HSE06 hybrid DFT gives NaCdF3 (R3c) (+2% uniaxial strain along [11-20]) an onset of strong absorption (10 per μm) of 6.920 eV, a reflectance at 589 nm of 2.497 %, a refractive index at 589 nm of 1.375, an extinction coefficient at 589 nm of 0.000, a refractive index at 193 nm of 1.580 and an extinction coefficient at 193 nm of 0.035.
r2SCAN+rVV10 predicts that FrGdS4 (P4/nbm, #125) has an electron effective mass of 0.70 m_e.
r2SCAN with HSE06 band edges gives B vacancy in SnB4O7 (Pmn21) (site 4b at 0.25 0.82 0.91) (remark: further charges may be stable) a zero phonon line (electron capture at charge -2) of 3.43 eV, a relaxation energy (electron capture at charge -2) of 1.26 eV, a mean phonon energy (electron capture at charge -2) of 77 meV, a classical barrier to nonradiative capture (electron capture at charge -2) of 0.93 eV, an emission peak if radiative (electron capture at charge -2) of 2.17 eV and an emission width at 300 K (electron capture at charge -2) of 0.77 eV.
r2SCAN meta-GGA gives Zr5Ti4N10 (P-1, #2) (anion: N) an energy of hydrolysis to NH3 of -1.56 eV per H₂O.
HSE06 hybrid DFT gives TlGaO2 (Ima2, #46) a theoretical band gap of 3.3 eV.
r2SCAN meta-GGA gives the (001) surface of LuCu2 (Imma) (ending in Lu over 2 Cu) a surface energy of 1.7 J/m2.
GFN1-xTB (tight binding) gives ordered Ga0.5Al0.5P (P-4m2, #115) ((110) plane strained biaxially by -1.6%) an energy relative to the unstrained cell of 3.705 meV/atom and a mean in-plane stress, positive in tension of -1.753 GPa.
r2SCAN meta-GGA gives V6SiSb (Pm-3, #200) a permittivity at 633 nm (ε1) of -3.1 and a permittivity at 633 nm (ε2) of 33.
r2SCAN+rVV10 with HSE06 band edges predicts that 1L-PdS2 contacted by Tl (0001) (remark: this method failed a lab check: a barrier's change between two contacts, against spectra) has an electron barrier of 0.442 eV and a hole barrier of 1.80 eV.
r2SCAN meta-GGA predicts that NiRuCuZn3 (Amm2, #38) has a shear modulus of 67 GPa and a Young's modulus of 178 GPa.
r2SCAN meta-GGA gives Y2In5Ge (Pmmm, #47) an electrons per atom (filled shells, Y 4d) of 2.3, a band centre from the Fermi level (filled shells, Y 4d) of -2.44 eV, an electrons per atom (filled shells, In 5s) of 1.1, a band centre from the Fermi level (filled shells, In 5s) of -5.54 eV, an electrons per atom (filled shells, In 5p) of 1.9 and a band centre from the Fermi level (filled shells, In 5p) of -3.27 eV.
r2SCAN with spin–orbit coupling predicts that MnC12N4H8Se2Cl2 (P-1, #2) has a magnetic anisotropy constant of 0.057 MJ/m³ and a magnetic anisotropy energy of 0.12 meV per magnetic atom.
r2SCAN with spin–orbit coupling predicts that holes in Ba2TeSe (R-3m) has a Seebeck coefficient at 600 K (doping 1e+18 per cm³) of 582 μV/K, a Seebeck coefficient at 600 K (doping 1e+19 per cm³) of 387 μV/K, a Seebeck coefficient at 600 K (doping 1e+20 per cm³) of 215 μV/K and a Seebeck coefficient at 600 K (doping 1e+21 per cm³) of 100 μV/K.
r2SCAN meta-GGA predicts that LaV2O6(IO3) (Pbcm, #57) has a nearest neighbours (V–O) of 1.64 Å, a nearest neighbours (I–O) of 1.79 Å and a nearest neighbours (La–O) of 2.43 Å.
DFT (PBEsol) gives CeNbO4 (C2/c) a volume of 13 Å³/atom. In experiments on it, the volume is 13.54 Å³/atom (100 K, diffraction).
r2SCAN+U gives MnAlIrO6 (P-31c, #163) (evaluated at temperature T = 600 K) a frequency below which heat is carried in 100 nm grains (50%) of 101 cm-1 and a frequency below which heat is carried in 100 nm grains (90%) of 321 cm-1.